Simulation summary

- distrontium rhodate in I4/mmm: r²SCAN+DMFT at 600 K with no U on the anions weight of the conductivity under 0.5 eV by DMFT, as a share of the bands' 69 %, daylight transmittance of a 10 nm film by DMFT 70.2 %, solar absorptance of a metal's flat surface by DMFT 77 %, absorption coefficient at 633 nm by DMFT 13.7 per μm, reflectance at 633 nm by DMFT 18 %, paramagnet's gap in DMFT's optics 0.0 eV
- FeFr3H6 in Fm-3m: r²SCAN electron density of states mass 0.40 m_e, effective density of conduction states at 300 K 6.3e+18 per cm³, distance to the next conduction band of its spin 1.33 eV, distance to the conduction bottom of the other spin 0.65 eV, hole mass 22 m_e, hole density of states mass 14 m_e
- NbNiSr2O6 in C2/m: r²SCAN+U field gradient Vzz (Sr) -0.90 ×10²¹ V/m², field gradient's asymmetry (Sr) 0.46, quadrupole coupling size (Sr) 6.64 MHz, highest NQR line (Sr) 1.09 MHz, field gradient Vzz (Ni) 0.35 ×10²¹ V/m², field gradient's asymmetry (Ni) 0.23
- rubidium hexafluorozirconate in P-3m1: HSEsol formation energy -3.56 eV per atom
- Ge2Si10H3, sheet, with Br for the outermost H: sX-LDA theoretical smallest direct gap 1.251 eV
- W in Im-3m, -0.5% uniaxial strain along [111]: r²SCAN density of states within about 0.2 eV of the Fermi level 0.399 states/eV per atom, mean Fermi velocity 8.567 10⁵ m/s, Drude plasma energy (mean over directions) 7.495 eV, Drude plasma energy (in the basal plane) 7.474 eV, Drude plasma energy (along c) 7.538 eV, resistivity times mean free path, ρλ (mean over directions) 8.991 10⁻¹⁶ Ω m²; vs experiment: W (Im-3m): product of resistivity and mean free path 10.1 10⁻¹⁶ Ω m² (film, by Fuchs' model, Fuchs-Sondheimer fit of resistivity against thickness); unstrained W (Im-3m): plasma energy 6.4 eV, plasma energy 7 eV (infrared surface-wave interferometry)
- IrTiP in F-43m, under 2 GPa: PBEsol lowest optical phonon at the zone centre (negative if imaginary) 264.5 cm⁻¹
- SnBe2SiAs4 in I-4, Eu atom occupying a Sn lattice site (EuSn): r²SCAN with HSE06 band edges transition level above valence band (+1/0) 0.11 eV, transition level below conduction band (+1/0) 1.21 eV, transition level above valence band (0/-1) 0.43 eV, transition level below conduction band (0/-1) 0.89 eV, transition level above valence band (-1/-2) 1.04 eV, transition level below conduction band (-1/-2) 0.28 eV